| compound | symmetry | system | functional | remark | result | measured |
|---|---|---|---|---|---|---|
| CuPt-ordered InGaP2 | - | - | r2SCAN with HSE06 band edges | - | p-type limit of E_F − E_V -0.49 eV; depth of the n-type pinning level below E_C -0.53 eV | - |
| RbVO(P2O7) | P2_1/c | Ti-for-vanadium substitution | HSE06 | - | E(+1/0) - E_VBM 1.18 eV; E_CBM - E(+1/0) 2.31 eV; E(0/−1) - E_VBM 1.59 eV; E_CBM - E(0/−1) 1.90 eV | - |
| Y6LaSbO12 | R-3 | - | r2SCAN | - | computed energy band gap 2.72 eV | - |
| LaSc3Zn4 | P4/mmm | Hf-for-Sc substitution (site 2 of 3), sublattice concentration 1/12 | MS-B86bl | - | D(E) averaged from about 0.4 eV below to about 0.4 eV above E_F 0.866 states/eV per atom | - |
| F-43m GaSb(111)A on P6322 BaAl2O4(0001) | - | - | r2SCAN+rVV10 | - | work of separation per unit area 0.985 J m⁻²; minimum atom–atom distance between film and substrate 1.96 Å; interface dipole potential step ΔV 2.74 eV | - |
| Mn2NiPt9 | P4/mmm | - | r2SCAN | - | Fermi-level density of states 0.90 per eV per atom | - |
| CaMg4S5 | C2/m | - | r2SCAN | - | E_above_hull 24 meV atom⁻¹; cohesive energy 4.18 eV per atom; calculated density 2.64 g/cc | - |
| Ba2In2O5 | Pmm2 | neutral O vacancy (site 4 of 4), 36-atom cell | DD-RSH-CAM | - | computed max. energy gap near E_F 3.148 eV; computed energy of the lowest unoccupied state relative to the highest occupied state 3.148 eV | Ba2In2O5 (Ima2): optical gap 2.94 eV (at an unstated temperature, by diffuse reflectance spectroscopy, on a polycrystal) |
| AmV(PO4)2 | C2/m | - | r2SCAN+U | - | effective electron mass at 2° to the c direction 30 m0; electron effective mass m* along a direction tilted 2° from the reciprocal axis a* 35 m0 | - |
| SrMg2InSi | I4mm | - | r2SCAN | - | rigidity modulus 36.5 GPa; E 87.1 GPa; Poisson's ratio σ 0.19; calculated density 3.69 g/cc; bulk modulus of elasticity 47.1 GPa; elastic anisotropy index Aᵁ 0.14 | - |
| LaNi6Sn6 | Immm | - | r2SCAN | - | Fermi-level density of states 0.47 per eV per atom | - |
| Fm-3m Mg2Ge(111) on Pnma Sb2Se3(100) | - | - | r2SCAN+rVV10 | - | work of separation per unit area 0.453 J m⁻²; minimum atom–atom distance between film and substrate 2.59 Å; interface dipole potential step ΔV -0.800 eV | - |
| GaSiPS | P3m1 | - | r2SCAN+rVV10 and r2SCAN | signs depend on the cell's orientation | e15 0.04 C m⁻²; e22 -0.01 C m⁻²; e31 0.02 C m⁻²; e33 0.01 C m⁻² | - |
| Sr6MgFe2WO14 | C2 | - | r2SCAN+U | - | volume 12.9 Å³/atom | - |
| In3Ga3NP4As | P1 | - | PET-OMAD-S (machine-learned potential) | - | arithmetic mean of the Voigt and Reuss shear moduli 38.11 GPa; Young's modulus (Voigt–Reuss–Hill average) 97.92 GPa; maximum zone-centre phonon frequency ω_max of the modelled cell 526.5 cm^-1; E_mix (ref. In6NP4As and Ga6NP4As, both R3) -8.968 meV atom⁻¹; isotropic Poisson ratio (VRH) 0.285; Vickers hardness predicted by an empirical model 5.754 GPa | - |
| BaCdOSe | P6_3mc | - | r2SCAN+rVV10 | - | C11 91.0 GPa; C12 50.9 GPa; C13 37.8 GPa; C33 63.2 GPa; C44 25.1 GPa | - |
| Ba3CaNi | R-3m | - | PBEsol | - | a 8.553 Å; c-axis lattice parameter 10.45 Å | - |
| LaAgTe2 | P21/c | - | r2SCAN+rVV10 | - | E_above_hull 90 meV atom⁻¹; cohesive energy 4.24 eV per atom; calculated density 6.20 g/cc; E_form (SOC) -1.134 eV per atom | - |
| RhVS4 | Cm | - | r2SCAN+rVV10 | - | volume 17.6 Å³/atom | - |
| CaIn2Se4 | Cccm | at T = 600 K | r2SCAN+rVV10 | - | lattice contribution to the thermal conductivity 0.68 W m⁻¹ K⁻¹; lattice thermal conductivity κ_l in the absence of isotopic disorder 0.68 W m⁻¹ K⁻¹; lattice thermal conductivity of a polycrystal with 100 nm grains 0.61 W m⁻¹ K⁻¹; lattice thermal diffusivity 0.45 mm²/s; volumetric heat capacity at constant volume 1.50 MJ/(m³ K); heat-capacity-weighted phonon–phonon linewidth in per cent of frequency 7.7 | - |
| CuIrS2 | P2_1/m | - | r2SCAN | has imaginary modes; without LO-TO splitting | maximum zone-center phonon frequency (no LO-TO splitting) 443 cm^-1 | - |
| Sc2W3O12 | Pbcn | - | r2SCAN | - | E_above_hull 0.0 meV atom⁻¹; cohesive energy 6.68 eV per atom; calculated density 4.43 g/cc; E_form (SOC) -2.786 eV per atom | density 4.49 g/cm³, formation enthalpy -4657 kJ/mol |
| Ag2RuO4 | C2/m | - | r2SCAN | - | silver 4d density of states at the Fermi energy per eV per silver atom 0.083; ruthenium 4d density of states at the Fermi energy per eV per ruthenium atom 0.80; oxygen 2p density of states at the Fermi energy per eV per oxygen atom 0.16 | - |
| Ca2ZnSb2 | Pnma | - | r2SCAN | - | non-SOC r2SCAN band gap 0.38 eV | - |
| (131) Ti6CN5 surface | C2/m | - | r2SCAN | - | vacuum work function 2.92 eV | - |
| film of trigonal La2O3 (0001) on CuBS2 (110) | - | - | r2SCAN+rVV10 | - | work of separation per unit area 0.948 J m⁻²; minimum atom–atom distance between film and substrate 1.36 Å; interface dipole potential step ΔV -1.20 eV | - |
| Ca3Au7Ge4 | Imm2 | - | r2SCAN | - | rigidity modulus 23.4 GPa; E 64.7 GPa; Poisson's ratio σ 0.38; calculated density 10.6 g/cc; bulk modulus of elasticity 89.0 GPa; elastic anisotropy index Aᵁ 1.1 | - |
| α-molybdenum diboride | - | Gd-for-Mo substitution, sublattice concentration 1/8 | PBEsol | - | a 3.046 Å; c-axis lattice parameter 3.331 Å; doped-site bond distance d_avg, averaged over the 12 nearest neighbours 2.469 Å; volume change per atom 3.475 % | - |
| CsKAsH | P3m1 | - | PBEsol | - | elastic constant C44 3.52 GPa | - |
| TiGeTe | P4/nmm | - | PBEsol+DMFT | - | maximum PM-phase persistent d-shell moment 0.083 μB; largest instantaneous d-shell magnetic moment 1.622 μB; QP mass enhancement 1.124 | - |
| Na2AuAs | Cmcm | - | r2SCAN | - | lowest optical phonon frequency at Γ (imaginary shown as negative) 45.65 cm^-1; mean κ_lat (T = 300 K) 1.310 W m⁻¹ K⁻¹; average lattice thermal conductivity of the isotopically pure crystal at 300 K 1.310 W m⁻¹ K⁻¹ | - |
| Ca4AgTiN2 | Amm2 | - | PBEsol | - | D(E) averaged from about 0.2 eV below to about 0.2 eV above E_F 0.488 states/eV per atom; spin polarisation of the electronic states near the Fermi level 29.69 %; maximum atom-resolved spin moment 1.665 μB | - |